First-principles data

B1 AlN
functional: r2SCAN, harmonic
r2SCAN phonon entropy Sph(298 K): 20.0 J/(mol K)
softest cell-doubling zone-boundary phonon in r2SCAN (imaginary frequencies given as negative): 306 cm⁻¹
maximum Γ-point phonon frequency ω_max (r²SCAN, no non-analytic term correction): 466 cm⁻¹
mean phonon wavenumber at the r²SCAN level: 500 cm⁻¹
zero-point vibrational energy (ZPVE) from the r2SCAN meta-GGA: 93.0 meV atom⁻¹
phonon ω_min (r2SCAN, negative if imaginary, else 0): 0 cm⁻¹
experiment: AlN (F-43m): highest zone-centre phonon = 646 cm⁻¹ (film, infrared spectroscopic ellipsometry); AlN (P63mc): standard entropy = 20.17 J/(mol K) (298.15 K)

LiZnSb in F-43m
functional: r2SCAN+rVV10, harmonic
r2SCAN phonon entropy Sph(298 K): 102.6 J/(mol K)
softest cell-doubling zone-boundary phonon in r2SCAN (imaginary frequencies given as negative): 41 cm⁻¹
maximum Γ-point phonon frequency ω_max (r²SCAN, no non-analytic term correction): 299 cm⁻¹
mean phonon wavenumber at the r²SCAN level: 178 cm⁻¹
zero-point vibrational energy (ZPVE) from the r2SCAN meta-GGA: 33.0 meV atom⁻¹
first phonon band gap edge ratio from r2SCAN (upper/lower, 1 when there is no gap): 1.73

Ca1 H3 Ni1 in Pm3̄m, #221
functional: r2SCAN, harmonic
r2SCAN phonon entropy Sph(298 K): 64.5 J/(mol K)
softest cell-doubling zone-boundary phonon in r2SCAN (imaginary frequencies given as negative): 136 cm⁻¹
maximum Γ-point phonon frequency ω_max (r²SCAN, no non-analytic term correction): 1179 cm⁻¹
mean phonon wavenumber at the r²SCAN level: 649 cm⁻¹
zero-point vibrational energy (ZPVE) from the r2SCAN meta-GGA: 120.7 meV atom⁻¹
phonon ω_min (r2SCAN, negative if imaginary, else 0): 0 cm⁻¹